First-principles data

According to DFT-r2SCAN, tetragonal CdCuAgSiSe4 in I-4 has a ⟨ε_static⟩ of 11.1, an average polar phonon energy of 23 meV and an average phonon energy ⟨ħω⟩ of 19 meV.
According to DFT-r2SCAN, MgB9N in R-3m has a ⟨ε_static⟩ of 14.7, an average polar phonon energy of 33 meV and an average phonon energy ⟨ħω⟩ of 86 meV.
According to DFT-r2SCAN, red ZnP2 has a ⟨ε_static⟩ of 9.9, an average polar phonon energy of 33 meV and an average phonon energy ⟨ħω⟩ of 33 meV. Measurements on ZnP2 (P21/c) find a static permittivity of 10.1 (along b).
According to DFT-r2SCAN, orthorhombic Sc2Se3 in Fddd has a ⟨ε_static⟩ of 20.5, an average polar phonon energy of 36 meV and an average phonon energy ⟨ħω⟩ of 21 meV.